Calculated properties

Q: What does GW (G0W0 from PBE) give for α-LiGaO$_{2}$ in R-3m?
A: The theoretical band gap is 6.1 eV.
Experiment gives LiGaO2 (Pna21) a band gap of 5.2 eV.

Task: estimate the r2SCAN meta-GGA result for Ca12Al14O33 in P1.
Answer: volume 15 Å³/atom

Q: What does PBE0@PBE give for the ferroelectric NaNO$_{2}$(010) surface (8.1 Å thick)?
A: The theoretical band gap is 4.5 eV.
Measurements on bulk NaNO2 (Imm2) find an optical gap of 3.14 eV (single crystal, 298 K, approximate, optical absorption edge).

Task: estimate the r2SCAN meta-GGA result for the lithium copper zinc silicide LiCuZnSi in F-43m.
Answer: density 5.37 g/cm³, energy above competing phases 109 meV/atom, cohesive energy 3.00 eV/atom and states at Fermi level 0.14 per eV per atom

Task: estimate the r2SCAN+D4 result for Nb2Te2I3Cl3 in P-1.
Answer: density 4.67 g/cm³ and energy above competing phases 34 meV/atom

Task: estimate the r2SCAN+D4 result for the silver tantalum selenide AgTaSe$_{3}$ in Cmcm.
Answer: volume 21 Å³/atom

Q: What does HSE06 hybrid DFT give for the lead magnesium oxide PbMgO$_{3}$ in R3c?
A: The theoretical least direct gap is 2.10 eV.

Q: What does r2SCAN meta-GGA give for MgMn$_{2}$GeN in P4/mmm?
A: The density is 5.33 g/cm³, the energy above competing phases is 86 meV/atom, the cohesive energy is 3.79 eV/atom and the states at Fermi level is 0.38 per eV per atom.

Task: estimate the PET-OMAD-S (machine-learned potential) result for TiRh$_{3}$ intermetallic in Pm-3m.
Answer: longitudinal speed of sound in a polycrystal 6.141 km/s, transverse speed of sound in a polycrystal 3.479 km/s and elastic Debye temperature 481.5 K
Experimentally, TiRh3 (Pm-3m) has a Debye temperature of 526 K (calorimetric).

Task: estimate the DFT (PBE) result for Na$_{2}$GeTeO$_{6}$ in R3.
Answer: theoretical band gap 2.8 eV

Q: What does HSE06@PBE give for the tantalum niobium oxide TaNbO$_{5}$ in Pmn2$_{1}$ (under biaxial strain of +2.4% in the (001) plane)?
A: The theoretical band gap is 4.2 eV.

Task: estimate the optB88-vdW result for the hafnium cobalt nickel silicide Hf$_{6}$CoNi$_{3}$Si$_{6}$ in Cm (remark: doubtful: it includes the strain energy of another functional's geometry).
Answer: formation energy -0.8 eV/atom

Task: estimate the r2SCAN+rVV10, averaged at 300 K result for the silver aluminum sulfide AgAlS$_{2}$ in P3m1.
Answer: mean hole mass 0.92 mₑ

Q: What does PBE0 give for α-Sr2V2O7 in P-1?
A: The theoretical band gap is 5.9 eV.
Experimentally, it has a band gap of 2.97 eV (powder, UV-visible absorption edge).

Task: estimate the DFT (PBE) result for InAl$_{2}$GaPAs$_{3}$ in Pm (under biaxial strain of +1% in the (001) plane) (remark: doubtful).
Answer: hole mass (harmonic mean over directions) 0.140 m_e

Task: estimate the PBE+D3(BJ) result for Na$_{4}$ClF$_{3}$ in Pm-3m.
Answer: volume 15 Å³/atom

Q: What does DFT (PBEsol) give for wurtzite AlN in P63mc (+0.5% biaxial strain in the (0001) plane)?
A: The volume is 11 Å³/atom.
When unstrained AlN (P63mc) is measured, the volume is 10.43 Å³/atom (diffraction).

Q: What does r2SCAN+D4 give for GeAs in R3m?
A: The density is 5.10 g/cm³, the energy above competing phases is 109 meV/atom and the states at Fermi level is 0.25 per eV per atom.
Measurements on GeAs (tetragonal high-pressure phase (distorted NaCl), quenched, I4mm) find a density of 6.1 g/cm³ (X-ray density).

Task: estimate the r2SCAN meta-GGA result for the strontium bismuth hydride Sr$_{2}$BiH in P4/nmm.
Answer: theoretical least direct gap 1.53 eV

Task: estimate the DFT (PBEsol) result for rock-salt NaCl in Fm-3m.
Answer: bulk modulus 27 GPa
In experiments on it, the bulk modulus is 24 GPa (rock salt).

Q: What does HSE06 hybrid DFT give for the platinum scandium chloride PtSc$_{6}$Cl$_{10}$ in P-1?
A: The theoretical least direct gap is 1.36 eV.

Task: estimate the r2SCAN meta-GGA result for the lithium silver lutetium chloride Li$_{2}$AgLuCl$_{6}$ in C2/m.
Answer: formation energy -2.0 eV/atom

Task: estimate the MACE-MPA-0 (machine-learned potential) result for WCo2Al in P4/mmm (on the lattice of NbCo2Al) (remark: without LO-TO splitting).
Answer: highest zone-center phonon 267 cm-1

Task: estimate the DFT (PBEsol) result for CdAs$_{2}$O$_{6}$ in P-31m (ε$_{biax}$ = +1.5% in the (0001) plane, all other strains zero).
Answer: static dielectric constant 12